First-principles data

Na–O in 25 nm of Al9Ga15In12N36 | VASP (HSE06 on PBE+U geometries) | level above the valence edge: 0.9547 eV | barrier to electron capture: 0.466 eV | log10 of the SRH lifetime: -4.23 s
Rb₂Te₂ [No. 189] | r2SCAN+rVV10 | energy of formation: -1.00 eV/atom
Ta₂MnSi₆ [No. 21] | PBE | volume: 13.8 Å³/atom
CdTe, uniaxial [001] strain of +3% | PBEsol | bulk modulus: 40 GPa; vs experiment: CdTe (zincblende, F-43m): bulk modulus 42 GPa (powder, high-pressure XRD)
grossite CaAl₄O₇, gap: HSE06, wavelength: 589, thickness: 500 | r2SCAN+rVV10 with independent particles and HSE06's gap, at long wavelengths | long-wave refractive index by independent particles: 1.61 | long-wave birefringence by independent particles: 0.021; vs experiment: refractive index 1.64 (single crystal, approximate, 0.4% Nd), size of the birefringence 0.035 (monoclinic, single crystal, at 589 nm)
NaCdAs [Pnma] | PBE | density: 4.97 g/cm³ | energy above competing phases: -86 meV/atom | cohesive energy: 1.99 eV/atom | states at Fermi level: 0.005 per eV per atom
Ti₃W₃Al₂ [No. 155] | PET-OMat-S (machine-learned potential) | elastic constant C44: 82.29 GPa | Poisson's ratio (Hill average): 0.322 | longitudinal speed of sound in a polycrystal: 5.091 km/s | transverse speed of sound in a polycrystal: 2.607 km/s | elastic Debye temperature: 345.4 K
LuZr₃S₆ [No. 12] | r2SCAN | width of the hyperbolic range of photon energy: 0.46 eV | chroma C*: 5 | lightness L*: 49 | redness a*: 0.00 | yellowness b*: -4 | least plasma energy over polarisations: 2.86 eV
Ru₃Ir [No. 187] | MACE-MPA-0 (machine-learned potential) | volume: 14.0 Å³/atom
RuCoAl2 [P21], (001) surface, 9.3 Å film | LDA | surface energy: 2.62 J/m2
RhCuAl₂ [No. 123] | MACE-MPA-0 (machine-learned potential) | volume: 13.3 Å³/atom
rock-salt LaSe [No. 225] | r2SCAN | elastic Debye temperature: 252.6 K; vs experiment: Debye temperature 231 K (calorimetric, low-temperature specific heat)
LaPd [No. 63] | PBEsol | transverse speed of sound in a polycrystal: 1.536 km/s | elastic Debye temperature: 177.7 K
Hg₆I₅Cl [No. 156] | HSE06 | computed least direct gap: 1.54 eV
Au₂InAl₂ [No. 139] | r2SCAN | density: 9.60 g/cm³ | energy above competing phases: 143 meV/atom | cohesive energy: 3.54 eV/atom | states at Fermi level: 0.40 per eV per atom
SrMnO2 [P63mc] | r2SCAN | gain of the lowest order found, collinear or not, over the try's own: 4.4 meV per magnetic atom | gain of a non-collinear order with the crystal held: 7.0 meV per magnetic atom | angle between the nearest spins that lie on no one line: 120 ° | gain of a non-collinear order over the lowest collinear one: 4.4 meV per magnetic atom | gain of a non-coplanar order over the lowest flat or collinear one: 0.0 meV per magnetic atom | lead of the lowest order, collinear or not, over parallel spins: 63 meV per magnetic atom